orthorhombic LuZrCo2Si6 [Amm2] by a learned potential, quasi-harmonic to first order, at constant pressure, on a structure that the potential relaxed and DFT didn't → molar heat capacity Cp at 300 K using a machine-learning force field 217 J/(mol K)
tetragonal Ba3La2Al2O7(O2)2 [I4/mmm] by PBEsol, harmonic, at constant volume → vibrational heat capacity at 298 K from PBEsol harmonic phonon calculations 365 J/(mol K)
Mg4Rh3Au [Im-3m] by PET-OMAD-S (machine-learned potential) → coefficient of linear expansion at 300 K averaged over the three principal axes 13.64 ppm/K, Grüneisen coefficient at a temperature of 300 K 1.881, heat capacity Cp at 300 K 187.04 J/(mol K), 298.15 K entropy 243.44 J/(mol K)
tetragonal SrCaTl14 [P4/mmm] by PBEsol, quasi-harmonic to first order, at constant pressure, with the electrons' part, if any → Cp at 300 K (PBEsol) 432 J/(mol K)
monoclinic Cs2Li3I5 [C2/m], element: Li by PET-MAD, harmonic (on a structure that the potential relaxed and DFT didn't) → upper edge divided by lower edge of the lowest-frequency gap in the phonon spectrum computed with a machine-learning force field (1 without a gap) 1.42, zero-point vibrational energy (ZPVE) from a machine-learning interatomic potential 19.7 meV atom⁻¹, vibrational entropy at 298 K from a machine-learning potential 511 J/(mol K), harmonic vibrational heat capacity at T = 298 K using a machine-learning force field (MLFF) 240 J/(mol K), Li phonon band center (MLIP) 229 cm-1, rms displacement of Li along one axis at 298 K from a machine-learned potential 0.256 Å
rhombohedral Lu2CdTiO6 [R3] by PBEsol, harmonic → edge ratio ν_high/ν_low of the lowest-frequency vibrational band gap calculated with PBEsol (1 if no gap opens) 1.17, PBEsol zero-point energy 58.8 meV atom⁻¹, PBEsol vibrational entropy S_vib at 298 K 225 J/(mol K)
C40 niobium disilicide (NbSi2) by PBEsol, quasi-harmonic to first order, at constant pressure → Cp at 300 K (PBEsol) 66.3 J/(mol K) [lab value: heat capacity 64.6 J/(mol K) (298.15 K)]
rock salt titanium carbide (TiC) [Fm-3m] by PET-OMAD-S (machine-learned potential) → coefficient of linear expansion at 300 K averaged over the three principal axes 4.189 ppm/K, Grüneisen coefficient at a temperature of 300 K 1.190, heat capacity Cp at 300 K 35.00 J/(mol K), 298.15 K entropy 25.90 J/(mol K) [lab value: linear thermal expansion coefficient 7.8 10⁻⁶/K (NaCl type, 298 to 1273 K), heat capacity 7.987 cal/(mol K) (B1), standard entropy 24.2 J/(mol K) (298 K)]
tetragonal ScAg2 [I4/mmm] by DFT-PBEsol → 298.15 K entropy 113.64 J/(mol K)
tetragonal BaCu8P4 [I4/m] by PET-MAD corrected by r2SCAN, by thermodynamic integration → heat of fusion by a potential corrected by DFT 200 kJ/mol, solid-to-liquid volume change predicted by a DFT-corrected ML potential 8.0 %, temperature of fusion (T_fus) 1218 K
orthorhombic LiAg [Pnma] by PBEsol, quasi-harmonic to first order, at constant pressure → Cp at 300 K (PBEsol) 47.4 J/(mol K)
cubic MgZnSn [F-43m] by DFT-PBEsol → lowest Γ-point phonon frequency excluding acoustic modes (imaginary reported as negative) 156.3 cm-1, coefficient of linear expansion at 300 K averaged over the three principal axes 19.32 ppm/K, Grüneisen coefficient at a temperature of 300 K 1.726, heat capacity Cp at 300 K 74.22 J/(mol K), 298.15 K entropy 111.93 J/(mol K)
rhombohedral LiYS2 [R-3m] by PET-OMAD-S (machine-learned potential) → lowest Γ-point phonon frequency excluding acoustic modes (imaginary reported as negative) 160.9 cm-1, coefficient of linear expansion at 300 K averaged over the three principal axes 21.92 ppm/K, basal-plane linear expansion coefficient α⊥ at 300 K 16.12 ppm/K, CTE ∥ c at 300 K 33.51 ppm/K, Grüneisen coefficient at a temperature of 300 K 1.688, heat capacity Cp at 300 K 94.88 J/(mol K)
Pb2MgS3 [P-3m1] by DFT-PBEsol → lowest Γ-point phonon frequency excluding acoustic modes (imaginary reported as negative) 49.58 cm-1, coefficient of linear expansion at 300 K averaged over the three principal axes 17.56 ppm/K, basal-plane linear expansion coefficient α⊥ at 300 K 15.08 ppm/K, CTE ∥ c at 300 K 22.51 ppm/K, Grüneisen coefficient at a temperature of 300 K 1.990, heat capacity Cp at 300 K 147.30 J/(mol K)
rhombohedral CdZnTe2 [R3m] by PET-OMAD-S (machine-learned potential) → lowest Γ-point phonon frequency excluding acoustic modes (imaginary reported as negative) 36.34 cm-1, coefficient of linear expansion at 300 K averaged over the three principal axes 6.921 ppm/K, Grüneisen coefficient at a temperature of 300 K 0.676, heat capacity Cp at 300 K 97.24 J/(mol K), 298.15 K entropy 175.04 J/(mol K)
cubic hafnium (Hf) [Fm-3m] by PET-OMAD-S (machine-learned potential) → coefficient of linear expansion at 300 K averaged over the three principal axes 2.161 ppm/K, Grüneisen coefficient at a temperature of 300 K 0.377, heat capacity Cp at 300 K 24.67 J/(mol K), 298.15 K entropy 51.12 J/(mol K) [lab value: Hf (P63/mmc): linear thermal expansion coefficient 5.9 10⁻⁶/K (polycrystal, 298 K, CRC Handbook value), Grüneisen parameter 0.98; Hf (hcp, P63/mmc): heat capacity 26.1 J/(mol K) (293 K); Hf (α hexagonal): standard entropy 43.6 J/(mol K)]